| formula | space group | measured | theory | phonon entropy at 50 K [J/(mol K)] | phonon entropy at 100 K [J/(mol K)] | phonon entropy at 200 K [J/(mol K)] | phonon entropy at 298 K [J/(mol K)] | phonon entropy at 600 K [J/(mol K)] | phonon entropy at 1000 K [J/(mol K)] |
|---|---|---|---|---|---|---|---|---|---|
| CrTiF6 | P-1 | - | r2SCAN+U | 8.8 | 40.0 | 110.4 | 169.6 | 293.6 | 392.0 |
| HoPS | Pnma, No. 62 | - | r2SCAN | 7.2 | 25.5 | 60.3 | 86.1 | 135.6 | 173.1 |
| CaGa₂O₄ (monocalcium gallate) | Fd3̄m, No. 227 | - | r2SCAN | 6.3 | 28.0 | 83.3 | 131.6 | 238.0 | 323.4 |
| CaGeSeO₆ | P312, No. 149 | - | r2SCAN | 6.3 | 27.9 | 83.7 | 138.6 | 266.4 | 373.5 |
| cerussite (lead(II) carbonate) (PbCO3) | - | standard entropy 131 J/(mol K) (298.15 K, evaluated compilation) | r2SCAN | 20.0 | 50.5 | 94.5 | 126.0 | 192.0 | 249.0 |
| orthorhombic dicalcium stannide (Ca2Sn) | - | - | r2SCAN | 16.2 | 46.5 | 90.3 | 118.8 | 170.1 | 207.9 |
| scheelite-type strontium chromate(VI) (SrCrO4) | - | - | r2SCAN | 11.4 | 39.6 | 91.2 | 132.0 | 219.0 | 290.4 |
| MnN₂H₄SO₄ | Pccn, No. 56 | - | r2SCAN | 14 | 49 | 116 | 170 | 298 | 415 |
| Na3BiO3 | I-43m | - | r2SCAN | 16.1 | 53.9 | 128.8 | 184.8 | 297.5 | 384.3 |
| CsCl-type RuHf | - | - | r2SCAN | 5.0 | 21.0 | 48.4 | 66.8 | 100.6 | 126.0 |
| Sn₂BF₇ | Pnma, No. 62 | - | r2SCAN+rVV10 | 51 | 118 | 219 | 292 | 443 | 564 |
| AgKTe | P6₃/mmc, No. 194 | - | r2SCAN+rVV10 | 28.5 | 65.7 | 112.8 | 141.9 | 193.5 | 231.6 |
| Fe₂BaSe₃ | Pmc2₁, No. 26 | - | r2SCAN+rVV10 | 39.6 | 96.6 | 180.6 | 235.8 | 337.8 | 413.4 |
| Cu2Sb-type MnAlGe | P4/nmm | - | r2SCAN | 3.9 | 19.8 | 54.6 | 80.4 | 129.9 | 167.7 |
| Na4SiO4 | P-1 | standard entropy 46.8 cal/(mol K) (298 K) | r2SCAN | 9.0 | 43.2 | 121.5 | 184.5 | 319.5 | 428.4 |
| ZnC₂O₄ (zinc(II) oxalate) | P2₁/c, No. 14 | - | r2SCAN | 9.8 | 32.9 | 77.7 | 114.8 | 200.9 | 277.2 |
| tetragonal barium dioxide (BaO2) | - | standard entropy 93.1 J/(mol K) (298 K) | r2SCAN | 8.7 | 29.4 | 64.8 | 89.4 | 137.1 | 174.0 |
| epsilon-diiron nitride (Fe2N) | - | Fe2N (phase not stated): standard entropy 24.2 cal/(mol K) (298 K) | r2SCAN | 3.3 | 16.5 | 45.0 | 68.1 | 115.2 | 152.4 |
| CrGaTeO₆ | P4₂nm, No. 102 | - | r2SCAN+U | 3.6 | 22.5 | 79.2 | 134.1 | 262.8 | 370.8 |
| Ba₂PO₃N | Pnma, No. 62 | - | r2SCAN | 19.6 | 59.5 | 123.2 | 170.8 | 272.3 | 356.3 |
| Cr₂MnSe₂S₂ | F4̄3m, No. 216 | - | r2SCAN | 14.0 | 55.3 | 137.2 | 198.1 | 314.3 | 401.8 |
| tellurite (tellurium(IV) oxide) (TeO2) | - | standard entropy 16.8 cal/(mol K) (tellurite, 298.15 K) | r2SCAN+rVV10 | 8.1 | 21.6 | 47.7 | 69.3 | 114.6 | 151.2 |
| IrScCaO₆ | P3̄1c, No. 163 | - | r2SCAN | 13.5 | 45.0 | 116.1 | 178.2 | 313.2 | 422.1 |
| CuTeSeCl | P2₁/c, No. 14 | - | r2SCAN+rVV10 | 26.0 | 65.2 | 122.4 | 159.6 | 228.0 | 278.4 |